Simulation summary

gallium titanium sulfide (GaTi5S8) in C2/m; r2SCAN; volume per atom: 18.6 A^3/atom
francium rubidium lead fluoride (Fr2RbPbF6) in Fm-3m; r2SCAN; volume per atom: 23.5 A^3/atom
Ba2Ag2Te3 in R-3m; r2SCAN; volume per atom: 34.9 A^3/atom
Ta2GeC in P63/mmc; HSE06; volume per atom: 14.1 A^3/atom
potassium chloride (KCl) in Cmcm; r2SCAN; volume per atom: 38.6 A^3/atom [experimental value: KCl (Fm-3m): volume 30.94 Å³/atom (diffraction)]
Sc4GaPS2 in P2/m; r2SCAN+SOC; volume per atom: 18.8 A^3/atom
CaAg2(CO3)2 in P-3; r2SCAN+rVV10; volume per atom: 12.9 A^3/atom
barium calcium tantalum oxide (Ba3CaTa2O9) in P-3m1; r2SCAN; volume per atom: 14.7 A^3/atom
Ca8Ge7SbO24 in P-1; r2SCANh; volume per atom: 10.7 A^3/atom
beryllium arsenide (BeAs2) in C2/c; PET-OMAD-S (machine-learned potential); volume per atom: 18.7 A^3/atom
thallium neptunium bromide (TlNpBr5) in C2/c; r2SCAN+U; volume per atom: 39.4 A^3/atom
K2ZnSbH in P21/m; r2SCAN+rVV10; volume per atom: 28.3 A^3/atom